{"compound": "trigonal GaAlN2", "space_group": "P3m1", "method": "DFT (PBEsol)", "volume [Å³/atom]": 10.9}
{"compound": "zinc telluride (ZnTe)", "system": "under biaxial strain of -1% in the (110) plane", "method": "rSCAN", "volume [Å³/atom]": 27.9, "observed": "unstrained ZnTe (F-43m): volume 28.08 Å³/atom (diffraction)"}
{"compound": "triclinic Cu2FeVO4", "space_group": "P-1", "method": "r2SCAN+U", "volume [Å³/atom]": 11.3}
{"compound": "rhombohedral BAlSb2", "space_group": "R3m", "method": "DFT (PBEsol)", "volume [Å³/atom]": 23.4}
{"compound": "monoclinic lithium tetrahydridoborate (LiBH4)", "space_group": "Cc", "method": "DFT (r2SCAN)", "volume [Å³/atom]": 8.3}
{"compound": "orthorhombic Ba4CaHgBi4", "space_group": "I222", "method": "DFT (PBEsol)", "volume [Å³/atom]": 39.8}
{"compound": "orthorhombic CaNi2B6", "space_group": "Immm", "system": "spin polarization neglected", "method": "DFT (PBE)", "volume [Å³/atom]": 9.1}
{"compound": "cubic LuNi2Tl", "space_group": "Fm-3m", "method": "DFT (r2SCAN)", "volume [Å³/atom]": 16.4}
{"compound": "half-Heusler ScPtBi", "method": "DFT (r2SCAN)", "volume [Å³/atom]": 22.8}
{"compound": "hexagonal tungsten mononitride", "space_group": "P-6m2", "method": "AM05", "volume [Å³/atom]": 10.1, "observed": "volume 10.23 Å³/atom (diffraction)"}
{"compound": "orthorhombic K7Au2O3I3", "space_group": "Amm2", "method": "DFT (r2SCAN)", "volume [Å³/atom]": 27.6}
{"compound": "Ni3Bi2Te2", "space_group": "R-3c", "method": "DFT (r2SCAN)", "volume [Å³/atom]": 20.9}
{"compound": "hexagonal KSrP", "space_group": "P-62m", "method": "DFT (r2SCAN)", "volume [Å³/atom]": 31.4}
{"compound": "CsCl-type MnHg", "space_group": "Pm-3m", "method": "DFT (PBE)", "volume [Å³/atom]": 18.0, "observed": "volume 18.21 Å³/atom (diffraction)"}
{"compound": "trigonal K3Sn2GeSb3", "space_group": "P3m1", "method": "r2SCAN+rVV10", "volume [Å³/atom]": 34.6}
{"compound": "cubic MgNiAs", "space_group": "F-43m", "method": "DFT (r2SCAN)", "volume [Å³/atom]": 15.7}
{"compound": "tetragonal ZrTiSn", "space_group": "I4/mmm", "method": "DFT (PBE)", "volume [Å³/atom]": 21.1}
{"compound": "Ag3Cu3Mn2O10", "space_group": "P-1", "method": "r2SCAN+U", "volume [Å³/atom]": 12.5}
{"compound": "trigonal LaCd4Bi4", "space_group": "P-3m1", "method": "DFT (r2SCAN)", "volume [Å³/atom]": 34.4}
{"compound": "calcite-type lutetium orthoborate", "method": "PET-OMAD-S (machine-learned potential)", "volume [Å³/atom]": 11.6, "observed": "volume 11.31 Å³/atom (diffraction)"}
{"compound": "tetragonal lanthanum aluminum germanide (LaAlGe)", "space_group": "I41md", "system": "under biaxial strain of +2.4% in the (001) plane", "method": "DFT (r2SCAN)", "volume [Å³/atom]": 24.4, "observed": "unstrained LaAlGe (I41md): volume 23.23 Å³/atom (diffraction)"}
{"compound": "triclinic LiCaCo(OH)6", "space_group": "P1", "method": "r2SCAN+rVV10", "volume [Å³/atom]": 7.8}
{"compound": "orthorhombic Li2Rh3B2", "space_group": "Pbam", "method": "r2SCAN+rVV10", "volume [Å³/atom]": 10.9}
{"compound": "tetragonal Ni6Cd2CN", "space_group": "P4/mmm", "method": "DFT (r2SCAN)", "volume [Å³/atom]": 11.2}
{"compound": "orthorhombic KGeBrF2", "space_group": "Cmcm", "method": "r2SCAN+rVV10", "volume [Å³/atom]": 19.9}
{"compound": "InI", "space_group": "Cmcm", "system": "at 4 GPa", "method": "DFT (PBEsol)", "volume [Å³/atom]": 30.4, "observed": "InI (Cmcm) at ambient pressure: volume 37.20 Å³/atom (diffraction)"}
{"compound": "hexagonal CsThAu4", "space_group": "P6/mmm", "method": "DFT (r2SCAN)", "volume [Å³/atom]": 29.2}
{"compound": "palladium (Pd)", "method": "DFT (LDA)", "volume [Å³/atom]": 14.2, "observed": "volume 14.75 Å³/atom (diffraction)"}
{"compound": "monoclinic CsHg2ScCl6", "space_group": "C2/m", "method": "r2SCAN+rVV10", "volume [Å³/atom]": 26.8}
{"compound": "W6Co6As", "space_group": "R-3m", "method": "DFT (r2SCAN)", "volume [Å³/atom]": 12.7}
{"compound": "L12 Pd3Pt", "space_group": "Pm-3m", "method": "DFT (r2SCAN)", "volume [Å³/atom]": 15.0}
{"compound": "orthorhombic TeSeO4", "space_group": "Ima2", "method": "r2SCAN+rVV10", "volume [Å³/atom]": 15.2, "observed": "TeSeO4 (P1): volume 15.14 Å³/atom (diffraction)"}